Reported measurements

ScTlS2 (P63/mmc, Z = 2, powder) | experimental | volume of the conventional unit cell 183 Å³